Calculated properties

Task: estimate the r²SCAN result for alpha-germanium monotelluride.
Answer: V/N 28.0 A^3/atom
As measured, GeTe (Fm-3m) has a volume of 26.81 Å³/atom (diffraction).

Task: estimate the r²SCAN+rVV10 result for tetragonal AlCuGeTe4 (I-4).
Answer: √⟨u_c²⟩ of Cu at 298 K 0.132 Å, rms displacement of Cu perpendicular to c at 298 K 0.127 Å, √⟨u_c²⟩ of Al at 298 K 0.109 Å, rms displacement of Al perpendicular to c at 298 K 0.117 Å, √⟨u_c²⟩ of Ge at 298 K 0.106 Å and rms displacement of Ge perpendicular to c at 298 K 0.105 Å

Task: estimate the MS-PBEl result for the (11-20) face of trigonal C2NTaZr2 (P3m1) (d_slab = 8.1 Å).
Answer: electronic DOS in a window of about ±0.2 eV centered on the Fermi energy 0.347 states/eV per atom

Q: What does r²SCAN give for Ta2VCo9 (P4/mmm)?
A: The DOS(EF) is 0.56 per eV per atom.

Task: estimate the r²SCAN result for Sr6RhAu2N (P21/c).
Answer: shortest Sr–N bond length 2.60 Å, shortest Sr–Rh bond length 2.96 Å and shortest Sr–Au bond length 3.16 Å

Task: estimate the revPBE+D3 result for orthorhombic Se5SnSr2 (P21212).
Answer: formation energy -1.24 eV per atom

Task: estimate the r²SCAN result for tetragonal Co2RhTi3 (P4/mmm).
Answer: R at λ = 450 nm 51 %, R at λ = 550 nm 49 %, R at λ = 633 nm 46 % and R at λ = 650 nm 46 %

Task: estimate the r²SCAN result for gamma-titanium aluminide.
Answer: cohesive energy (Ec) 4.58 eV per atom
Experimentally, TiAl (L1_0, P4/mmm) has a cohesive energy of 4.51 eV per atom.

Task: estimate the r²SCAN result for RbAlAs2O7 (P-1).
Answer: second-order elastic constant C44 50.3 GPa, second-order elastic constant C55 39.1 GPa, second-order elastic constant C66 50.2 GPa, second-order elastic constant C14 2.6 GPa, second-order elastic constant C15 1.4 GPa and second-order elastic constant C16 0.8 GPa

Q: What does r²SCAN+rVV10 with HSE06 band edges give for Sr_Th in orthorhombic Br6SrTh (Pmma) (remark: further charges may be stable)?
A: The unpaired electron count at charge -1 is 1 and the unpaired electron count at charge -2 is 0.00.

Q: What does r²SCAN give for tetragonal ordered Ba0.25Ca0.75Au (P4/mmm)?
A: The ħω_p (intraband, unscreened) is 5.06 eV, the lowest bare plasma energy over all polarisations is 4.95 eV, the lowest plasmon energy is 10.38 eV, the plasmonic figure of merit −ε′/ε″ at 633 nm is 0.73, the solar absorptance αs (opaque) is 37 % and the T_lum (film thickness 10 nm) is 62 %.

Q: What does HSE06 give for LiAg4Cl7 (Cm)?
A: The calculated band gap in one spin channel is 3.86 eV.

Task: estimate the mBEEF result for famatinite Cu3SbS4 (I-42m) (+2% uniaxial strain along [100], other dimensions held).
Answer: electronic DOS in a window of about ±0.2 eV centered on the Fermi energy 0.181 states/eV per atom

Task: estimate the r²SCAN result for orthorhombic RuTh (Cmcm) (remark: metallic, and in good metals electrons carry most of the heat).
Answer: electron thermal conductivity ke at 300 K (WF law) 25 W/mK, ratio of bulk to shear moduli (K/G) 3.70, longitudinal wave speed cL 3.62 km s⁻¹, transverse speed of sound 1.62 km s⁻¹, vm 1.82 km s⁻¹, Debye temperature TD 193 K and glass limit of κ_lat 0.48 W/mK

Q: What does r²SCAN give for tetragonal Au2PbS4 (I41/a)?
A: The V/N is 22.4 A^3/atom.

Q: What does DD-RSH-CAM give for S_O in xenotime yttrium orthophosphate (remark: further charges may be stable)?
A: The charge-state transition level (+4/+2) referenced to the VBM is 1.32 eV, the charge-state transition level (+4/+2) under the CBM is 8.72 eV, the charge-state transition level (+2/0) referenced to the VBM is 2.92 eV, the charge-state transition level (+2/0) under the CBM is 7.12 eV, the charge-state transition level (0/−2) referenced to the VBM is 7.83 eV and the charge-state transition level (0/−2) under the CBM is 2.21 eV.

Q: What does r²SCAN with HSE06 band edges give for Hg on Cu's site in CuHg2AlS4 (I-4) (in the growth that favours it most) (remark: further charges may be stable)?
A: The defect formation energy at mid-gap is 0.05 eV.

Q: What does r²SCAN give for tetragonal MnP2SrW (I-4m2)?
A: The spontaneous magnetization is 0.37 T and the spin polarization ratio at the Fermi level is -6 %.

Task: estimate the r²SCAN+rVV10 result for CuNi2CoTe8 (P-3m1).
Answer: formation energy -0.16 eV per atom

Task: estimate the r²SCAN result for MgNi9Sb2 (P4/mmm).
Answer: formation energy -0.09 eV per atom

Q: What does GGA-PBEsol give for tetragonal hafnium germanate (I41/a) (+1.2% isotropic strain within the (110) plane)?
A: The calculated smallest direct gap is 4.179 eV.

Q: What does HSE06 give for Rb3NdAc2Te6 (C2/m) (remark: 4f levels left out)?
A: The calculated Eg is 2.34 eV.

Q: What does PET-OMat-S (machine-learned potential) give for triclinic Ga2MgS2SeTe (P1)?
A: The GH is 19.07 GPa, the Hill-averaged Young's modulus is 48.10 GPa, the max. Γ phonon freq. (computed cell) is 317.0 cm⁻¹, the MgGa2Se3Te–MgGa2S3Te mixing energy (P1 endmembers as reference) is 1.279 meV atom⁻¹, the Poisson's ratio (Voigt–Reuss–Hill average) is 0.261 and the aggregate compressional wave velocity VP is 3.878 km s⁻¹.

Q: What does r²SCAN give for orthorhombic TaTiW4 (Cmmm)?
A: The absolute value of eQV_zz/h at the tantalum nucleus is 139 MHz and the maximum tantalum nuclear quadrupole resonance (NQR) frequency is 27.4 MHz.